C12H14N10O [P-1] by r²SCAN+rVV10 -> 2p-projected electron count per N site in the occupied bands 3.9, barycentre of the filled part of the N 2p band referenced to the valence band edge E$_{v}$ -4.05 eV
ScGaO$_{3}$ [C2/c] by r²SCAN -> average self-force constant of Sc 256 N/m, average self-force constant of Ga 357 N/m, average self-force constant of O 230 N/m
CaPt$_{2}$Si [Pnma] by r²SCAN -> reflectance at 450 nm 48 %, reflectance at 550 nm 47 %, reflectance at 633 nm 50 %, reflectance at 650 nm 50 %
Rb$_{2}$W$_{3}$O$_{9}$(TeO$_{3}$) [P31c], neutral V$_{\mathrm{O}}$, site 6c at 0.13 0.26 0.88, O-rich by r²SCAN -> defect formation energy 3.20 eV
HfV$_{2}$Al$_{4}$ [I4/mmm] by r²SCAN -> size of the spin moment per vanadium atom with spin-orbit interaction included 1.43 μ_B
Fe$_{4}$CoTl$_{5}$ [P4/mmm] by LDA -> net magnetization 0.87 μB per atom
C10H20N2O3 [P1] by HSE -> calculated bandgap 6.53 eV
NbO2 [I41/a], (110) surface, ending in O over O and Nb by r²SCAN -> work function φ 3.81 eV
AgNCS [P2$_{1}$/m] by HSE06+D3 -> calculated bandgap 3.19 eV [lab value: AgNCS (C2/c): band gap = 3.4 eV (powder, nanostructure, diffuse reflectance)]
LiPbBr$_{3}$ [P2$_{1}$/m] by r²SCAN -> mass density 4.606 g/cc, average nearest-neighbour interatomic distance 2.717 Å, a 7.155 Å, lattice constant b 4.450 Å, c lattice constant 10.28 Å, β angle of the conventional unit cell 90.60 deg
β′-As2Te3 [P21/m] by r²SCAN+rVV10 -> net magnetization 0.00 μB per atom
Co3Se4 [C2/m] by r²SCAN+rVV10 -> largest local moment 2.04 μ_B, spontaneous magnetization 0.00 T, magnitude of the spin polarization at the Fermi level 0.00 %, energy advantage of parallel spin alignment over the best alternative arrangement -63 meV per magnetic atom
thallium hexachloroosmate [I4/mmm] by r²SCAN+rVV10 -> ⟨q$_{Bader}$⟩(Tl) 0.80 e, ⟨q$_{Bader}$⟩(Os) 1.51 e, ⟨q$_{Bader}$⟩(Cl) -0.52 e
Rb$_{3}$Er(PO$_{4}$)$_{2}$ [P$\bar{3}$m1], (01$\bar{1}$1) facet, a half layer of Rb termination above O, from the bulk band edges by HSE (remark: 4f levels left out) -> surface electron affinity χ -0.59 eV
InGaSe2 [R3m] by r²SCAN+rVV10 -> elastic shear modulus 18 GPa, elastic modulus 45 GPa
SrMgPdZn [R3m] by r²SCAN+SOC -> volume per atom 24.5 Å^3/atom
Mg$_{2}$MnTiN$_{4}$ [P2/m] by r²SCAN -> m$_{e}$* along b 0.38 m0, effective mass of electrons in the [101] direction 0.58 m0
Y$_{2}$RhZn [P2$_{1}$/m] by r²SCAN -> Y-4d N(E$_{F}$) per eV per Y atom 0.91, Rh-4d N(E$_{F}$) per eV per Rh atom 0.25, Zn-3d N(E$_{F}$) per eV per Zn atom 0.009
RbPuO$_{3}$Cl [P2$_{1}$/m] by r²SCAN+U -> net magnetization 0.33 μB per atom
Mg$_{4}$Ga$_{2}$Sn$_{3}$ [P$\bar{1}$] by r²SCAN -> density of states at the Fermi level with spin-orbit coupling 0.33 per eV per atom
Nb$_{2}$TiSiC$_{4}$ [P3m1], +2.4% uniaxial strain along [11-20], other dimensions held by GGA-PBEsol (remark: without LO-TO splitting) -> maximum zone-center phonon frequency (no LO-TO splitting) 683 cm-1
Si$_{4}$As$_{7}$N [R3] by PET-OMat-S (machine-learned potential) -> softest optical mode frequency at q = 0 (negative if unstable) 79.05 cm-1
MnNi$_{5}$Cu$_{2}$ [I4/mmm] by BEEF-vdW -> net magnetization 0.70 μB per atom
Au4ZnIn2Sn3 [P3m1] by r²SCAN -> calculated band gap with SOC 0.00 eV